First-principles data

According to PBEsol+DMFT, Ti3Al [I4/mmm] has an electronic heat capacity coefficient γ of 12.432 mJ/(mol K²).

At the PBEsol+DMFT level, Mo2GaC MAX phase [P63/mmc] ([1-100] axis strained uniaxially by -2%) shows an electronic heat capacity coefficient γ of 6.272 mJ/(mol K²).

At the r2SCAN meta-GGA level, LuSn2 [Cmcm] shows a vibrational entropy (50 K) of 22.5 J/(mol K), a vibrational entropy (100 K) of 58.8 J/(mol K), a vibrational entropy (200 K) of 105.6 J/(mol K), a vibrational entropy (298 K) of 134.4 J/(mol K), a vibrational entropy (600 K) of 186.3 J/(mol K) and a vibrational entropy (1000 K) of 224.4 J/(mol K).

Experimentally, MgS (Fm-3m) has a heat capacity of 45.6 J/(mol K) (298.15 K, evaluated compilation) and a standard entropy of 12.03 cal/(mol K) (298 K). Experimentally, MgS (cubic, Fm-3m) has a linear thermal expansion coefficient of 14.6 10⁻⁶/K. According to r2SCAN meta-GGA, zinc-blende MgS has a mean linear thermal expansion coefficient at 300 K of 5.260 10⁻⁶/K, a mean Grüneisen parameter at 300 K of 0.602, a heat capacity at constant pressure at 300 K of 43.68 J/(mol K) and an entropy at 298.15 K of 49.80 J/(mol K).